| Compound | Space group | Case | Method | Remark | Result | experiment |
|---|---|---|---|---|---|---|
| Sc5InN6(100) surface | C2/m, #12 | 14.3-Å-thick slab | PBEsol | - | surface electron affinity χ 3.38 eV | - |
| Pt4SeS7 | - | two-dimensional crystal, isotropic in-plane strain of +2% | HSE06@PBE | doubtful | electron affinity χ 4.54 eV | - |
| CdHgZnSe3(11-20) surface | P3m1, #156 | 6.4-Å-thick slab | HSE06 | - | surface electron affinity χ 4.08 eV | - |
| hexagonal diamond Si | P63/mmc | (11-20) surface, 9.6 Å film, hydrogen-capped | HSE06@PBE | - | surface electron affinity χ 3.17 eV | - |
| actinium nitride (AcN) | P63mc, #186 | (10-10) facet, 3.7-Å-thick slab | PBEsol | - | surface electron affinity χ 1.80 eV | - |
| CdHgBr4 | C2/m, #12 | two-dimensional crystal, 1 ML | r²SCAN+rVV10 | - | surface electron affinity χ 4.78 eV | - |
| PtSSe | P-3m1, #164 | two-dimensional crystal, 1 ML | PBE+D3(BJ) | doubtful | surface electron affinity χ 4.79 eV | - |
| zinc-blende magnesium selenide(110) surface | - | 6.3-Å-thick slab | r2SCAN | - | surface electron affinity χ 2.96 eV | - |
| ScAlN2(11-20) surface | P3m1, #156 | 5.0-Å-thick slab | HSE06 | - | surface electron affinity χ 2.18 eV | - |
| CsRbAu2Se2 | Amm2 | (010) surface, 10.8 Å film | PBE | - | surface electron affinity χ 2.50 eV | - |
| Mg2AsI(11-20) surface | R3m, #160 | 4.4-Å-thick slab | LAK | - | surface electron affinity χ 3.12 eV | - |
| BiSbS3 | - | sheet | PBE | doubtful | electron affinity χ 5.35 eV | - |
| Bi2S3 | - | sheet, two layers, parallel, S over Bi | HSE06+D3(BJ) | - | electron affinity χ 5.12 eV | - |
| NaAlSi | P4/nmm | (100) surface, 8.2 Å film | RPBE | - | surface electron affinity χ 3.12 eV | - |
| BeSiCS | - | sheet | r2SCAN | doubtful | electron affinity χ 4.33 eV | - |
| YBi2SbS6 | Cm, #8 | two-dimensional crystal, N = 2 layers | PBE+D3(BJ) | doubtful | surface electron affinity χ 4.81 eV | - |
| wurtzite gallium(III) nitride(10-10) surface | - | 5.6-Å-thick slab | r2SCAN | - | surface electron affinity χ 3.80 eV | surface electron affinity = 4.06 eV ((10-10) face, scanning tunnelling spectroscopy in vacuum) |
| Ge4NH4Br | - | two-dimensional crystal | PBEsol | doubtful | electron affinity χ 3.30 eV | - |
| A-type scandium(III) oxide(11-20) surface | - | 10.1-Å-thick slab | PBEsol | - | surface electron affinity χ 1.81 eV | - |
| P2Se3 | P21/c | sheet, 1 layer | HSE06 | - | surface electron affinity χ 3.32 eV | - |
| layered hexagonal aluminum nitride(11-20) surface | P63/mmc, #194 | 9.9-Å-thick slab | HSE06@PBE | - | surface electron affinity χ 2.29 eV | AlN (P63mc): surface electron affinity = 1.9 eV |
| rock-salt silver(I) chloride(110) surface | - | 9.6-Å-thick slab | HSE06@PBE | - | surface electron affinity χ 4.20 eV | AgCl (Fm-3m): surface electron affinity = 3 eV |
| YSc2InN4(100) surface | I4/mmm, #139 | 7.0-Å-thick slab | PBEsol | - | surface electron affinity χ 2.82 eV | - |
| GaAl4P5(100) surface | I-4, #82 | 13.1-Å-thick slab | PBEsol+D3(BJ) | - | surface electron affinity χ 4.75 eV | - |